r2SCAN+rVV10 run on MnCu2Tl2Te4 (C2/m, monoclinic) finished: states at Fermi level with spin-orbit coupling = 0.45 per eV per atom
r2SCAN run on Pd6Au5Ga (Immm) finished: interband ε2 (0.5 eV) = 26, interband ε2 (0.75 eV) = 31, interband ε2 (1 eV) = 34, interband ε2 (1.25 eV) = 31, interband ε2 (1.5 eV) = 30, interband ε2 (2 eV) = 17
r2SCAN+rVV10 run on Mo(110) on ZrO2(101) (tetragonal zirconia structure) (remark: this method failed a lab check: a work of adhesion's change between two substrates) finished: work of separation = 1.84 J/m², work of adhesion (at most twice the metal's surface energy) = 1.84 J/m², contact angle = 117 degrees
PBEsol run on MnRhSr2N (P4/mmm, tetragonal) finished: transverse speed of sound in a polycrystal = 2.524 km/s, elastic Debye temperature = 300.8 K
r2SCAN+SOC run on calcium peroxide (CaO2) (C2/c, monoclinic), CB electrons finished: Seebeck coefficient at 900 K (doping 1e+18 per cm³) = -853 μV/K, Seebeck coefficient at 900 K (doping 1e+19 per cm³) = -654 μV/K, Seebeck coefficient at 900 K (doping 1e+20 per cm³) = -456 μV/K, Seebeck coefficient at 900 K (doping 1e+21 per cm³) = -256 μV/K
SOGGA run on Al5P3O3 (Pmm2, orthorhombic) finished: lowest optical phonon at the zone centre (negative if imaginary) = 85.09 cm⁻¹
r2SCAN run on FeHfB4 (Pbam, orthorhombic) finished: electrons per atom (filled shells, Hf 5d) = 2.9, band centre from the Fermi level (filled shells, Hf 5d) = -4.69 eV, electrons per atom (filled shells, Fe 3d) = 6.8, band centre from the Fermi level (filled shells, Fe 3d) = -2.56 eV, electrons per atom (filled shells, B 2p) = 2.6, band centre from the Fermi level (filled shells, B 2p) = -5.70 eV
HSE06 run on Cu2CdSiS4 (Pmn21) finished: calculated least direct gap = 2.39 eV [measured: band gap 2.45 eV (orthorhombic)]
r2SCAN+rVV10 run on tantalum monosulfide (TaS) (R-3m, rhombohedral) finished: volume = 19.0 Å³/atom
HSE06 run on silver aluminum telluride (AgAlTe2) (I-42d, tetragonal), +1.6% biaxial strain in the (110) plane, other dimensions held finished: calculated band gap = 1.93 eV [measured: unstrained AgAlTe2 (I-42d): band gap 2.35 eV]
r2SCAN run on Ir5Rh4 (Immm, orthorhombic) finished: unscreened plasma energy of free electrons = 8.59 eV, least unscreened plasma energy over polarisations = 8.21 eV, plasmonic quality −ε1/ε2 at 633 nm = 0.81, sunlight absorbed by an opaque piece = 18 %, daylight through a 10 nm film = 9 %, width of hyperbolic range = 0.00 eV
HSE06 run on glassy O66.67Zr33.33, C_Zr, mean over sites (remark: this method failed its lab check; a learned potential made the glass; the carrier often lies away from the defect) finished: transition level above valence band (+1/0) = 1.09 eV, transition level below conduction band (+1/0) = 4.12 eV, transition level above valence band (0/-1) = 4.72 eV, transition level below conduction band (0/-1) = 0.48 eV, transition level above valence band (-1/-2) = 3.77 eV, transition level below conduction band (-1/-2) = 1.44 eV
r2SCAN run on TmRbO2 (R-3m, rhombohedral) finished: magnetic moment = 0.50 μB/atom
r2SCAN with HSE06 band edges run on Cd3Ag2P10 (R3m, rhombohedral), S_P, site 9b at 0.18 0.82 0.24, in the growth that favours it most finished: formation energy with Fermi level in mid gap = 1.30 eV
vdW-DF2 run on CdGeSe2 (P4/mmm, tetragonal) finished: lowest optical phonon at the zone centre (negative if imaginary) = -121.1 cm⁻¹
r2SCAN run on AgCoHf4 (P4/mmm, tetragonal) finished: volume = 19.1 Å³/atom